Reported measurements

CsSb2F7 (C2/c, 40 atoms per cell, diffraction) | experimental | unit cell volume 743.2 Å³